First-principles data

[r2SCAN+U] La4MgTi3O12 [P-1]: effective DOS Nv (T = 300 K) = 2.2e+20 cm^-3, E(VB) − E(VB−1) in the spin channel of the valence-band maximum = 0.09 eV
[r2SCAN+rVV10 shifted to the HSE06 gap] Rb5Au3O2 [Pbam]: index of refraction along a at a wavelength of 589 nm = 2.18, refractive index nb at 589 nm = 2.18, refractive index at 589 nm for light polarized along c = 2.13
[DFT-HSE06] anti-bixbyite Zn3N2: calculated smallest direct gap = 0.88 eV, theoretical density = 6.44 g/cm3, ΔE vs. competing phases = 67 meV atom⁻¹; vs lab value: density 6.222 g/cm³ (cubic); Zn3N2 (cubic anti-bixbyite, Ia-3): band gap 1.2 eV (film, optical transmittance and reflectance)
[DFT-r2SCAN] Tl2NiPu3O12 [C2/m]: conduction-band effective mass at 19° from the normal to the (001) plane = 2.4 mₑ, electron effective mass along b = 2.5 mₑ, electron m* at 19° relative to the a axis = 27 mₑ